Task: estimate the DFT-r2SCAN result for monoclinic ScZr₃P₄ (P2/c).
Answer: Re(ε) at 633 nm 2.2 and imaginary part of the dielectric constant at a wavelength of 633 nm 8.0

Q: What does r²SCAN with HSE06 band edges give for a missing S atom in marcasite FeS₂ (Pnnm) (in the growth limit that most favours this defect)?
A: The formation energy at the VBM for charge state +1 is 2.10 eV, the formation energy at the VBM for charge state 0 is 2.87 eV, the formation energy at the VBM for charge state -1 is 4.11 eV and the formation energy at the VBM for charge state -2 is 5.62 eV.

Q: What does DFT-r2SCAN give for trigonal Pb₅BeS₃Se₃ (P3m1)?
A: The formation enthalpy is -0.51 eV atom⁻¹.

Task: estimate the DFT (LDA) result for BaTaO3 (Pm-3m).
Answer: average DOS within approximately ±0.4 eV of the Fermi level 0.234 states/eV per atom

Q: What does GW (G₀W₀@r²SCAN) give for gamma-GaSe?
A: The theoretical minimum vertical gap between the valence and conduction bands is 2.21 eV, the spectral weight of the quasiparticle peak at the VBM is 0.78, the QP renormalization factor Z_CBM is 0.80, the theoretical energy gap including spin-orbit interaction is 2.19 eV and the theoretical lowest direct bandgap including spin-orbit interaction is 2.19 eV.
As measured, GaSe (R3m) has a band gap of 2.0 eV.

Q: What does DFT-r2SCAN give for monoclinic ordered Sc₀.₂₅Ga₀.₂₅Al₀.₅N (Pm) (ε_biax = -1.5% in the (100) plane)?
A: The energy relative to the unstrained structure is 6.139 meV per atom and the direction-averaged in-plane stress σ_ip (positive for tension) is -5.578 GPa.

Q: What does DFT-r2SCAN give for monoclinic Sr₃Zn₃Si (C2/m)?
A: The energy width ΔE of the hyperbolic window is 0.00 eV and the mean imaginary part of the interband dielectric function from 800 to 2500 nm is 25.

Task: estimate the r²SCAN+rVV10 result for monoclinic K₂Sc₂ZrTe₆ (C2/m).
Answer: electric field gradient V_zz at K -1.12 ×10²¹ V/m², K-site field-gradient asymmetry parameter 0.03, unsigned quadrupole coupling constant (QCC) of K 1.63 MHz, highest K NQR frequency 0.815 MHz, electric field gradient V_zz at Sc -0.76 ×10²¹ V/m² and Sc-site field-gradient asymmetry parameter 0.14

Q: What does DFT-r2SCAN give for monoclinic La₈IrGe₂ (C2/m)?
A: The formation enthalpy is -0.54 eV atom⁻¹.

Q: What does r²SCAN+rVV10 give for an orthorhombic scandium monosilicide (010)/cubic calcium fluoride (110) junction (remark: this method failed a lab check: work of separation)?
A: The work of separation (WoS) is 1.28 J m⁻².

Task: estimate the revTPSS result for In4Al2N3As3 (P3m1).
Answer: average DOS within approximately ±0.4 eV of the Fermi level 0.117 states/eV per atom

Task: estimate the r²SCAN+rVV10 result for orthorhombic AgMnIn₂Te₄ (Fmm2).
Answer: elastic tensor component C11 47.0 GPa, elastic tensor component C12 31.2 GPa, elastic tensor component C13 24.7 GPa, elastic tensor component C22 71.8 GPa, elastic tensor component C23 42.0 GPa and elastic tensor component C33 33.8 GPa

Task: estimate the DFT-r2SCAN result for Rb2Pt(OH)6 (R-3).
Answer: mean Rb Bader volume 23.7 Å3, mean Pt Bader volume 12.7 Å3, mean O Bader volume 15.2 Å3 and mean H Bader volume 2.2 Å3

Q: What does r²SCAN+rVV10 give for the monoclinic V₈GaC₄(311̄) surface (C2/m)?
A: The workfunction is 4.15 eV.

Task: estimate the r²SCAN+rVV10 and r²SCAN result for NbSeO5 (P1).
Answer: maximum e_33 over all directions 2.29 C m⁻², maximum d_33 over all directions 22.7 pC/N, max. piezo charge constant d (shear mode) 40.5 pC/N, magnitude of the hydrostatic piezoelectric coefficient d_h 12.8 pC/N, maximum longitudinal piezoelectric voltage coefficient 145 mV m/N and (k_t²)_max 12.6 %

Q: What does DFT-r2SCAN give for Cu2FeInS4 (I-42m)?
A: The ΔE_hull is 21 meV per atom, the E_coh per atom is 3.90 eV atom⁻¹ and the mass density is 4.50 g/cm³.